Calculated properties

r2SCAN meta-GGA run on FeUSi [Pnma] finished: μ_U = 2.00 μB, μ_Fe = -2.05 μB
r²SCAN+U run on Mn4K3F12 [Im-3m] finished: μ_Mn = 4.08 μB, μ_F = 0.04 μB
r2SCAN meta-GGA run on LaMnNi3Al [P-6m2] finished: μ_La = -0.10 μB, μ_Mn = 3.54 μB, μ_Ni = 0.33 μB, μ_Al = -0.04 μB
r²SCAN+rVV10 run on VTi3Te8 [R-3m] finished: μ_V = 1.77 μB
r2SCAN meta-GGA run on Al3NiNb12 [Pmmm] finished: μ_Ni = 0.14 μB
r2SCAN meta-GGA run on Co2Fe3Ti4 [P-3m1] finished: μ_Co = 1.48 μB
r²SCAN+U run on RbNpO2(NO3)3 [R-3c] finished: μ_Np = 0.79 μB
r2SCAN meta-GGA run on Cd2NaCs3F9 [P-3m1] finished: μ_Cd = 0.11 μB
r²SCAN+U run on MnZnMgSiO6 [Cmce] finished: μ_Mn = 2.51 μB
r²SCAN+rVV10 run on MnP2S6 [R3] finished: μ_Mn = 3.11 μB
r2SCAN meta-GGA run on calcium ferrate(IV) [Pnma] finished: μ_Fe = 3.15 μB [measured: ordered moment = 3.5 μB (for Fe, the larger of two Fe moments, in a spiral model, at 15 K, by neutron diffraction, on a powder)]
r2SCAN meta-GGA run on Ga2PdRh4Sc [P4/mmm] finished: μ_Sc = -0.05 μB, μ_Rh = 0.28 μB, μ_Pd = 0.27 μB
r2SCAN meta-GGA run on ZnFe9Si2 [I4/mmm] finished: μ_Zn = -0.08 μB, μ_Si = -0.10 μB
r2SCAN meta-GGA run on L12 PdCo3 finished: μ_Co = 2.08 μB, μ_Pd = 0.25 μB
r2SCAN meta-GGA run on HfAg2F7 [C2/c] finished: μ_Ag = 0.32 μB
r2SCAN meta-GGA run on RhTi4S8 [C2/m] finished: μ_Rh = 0.21 μB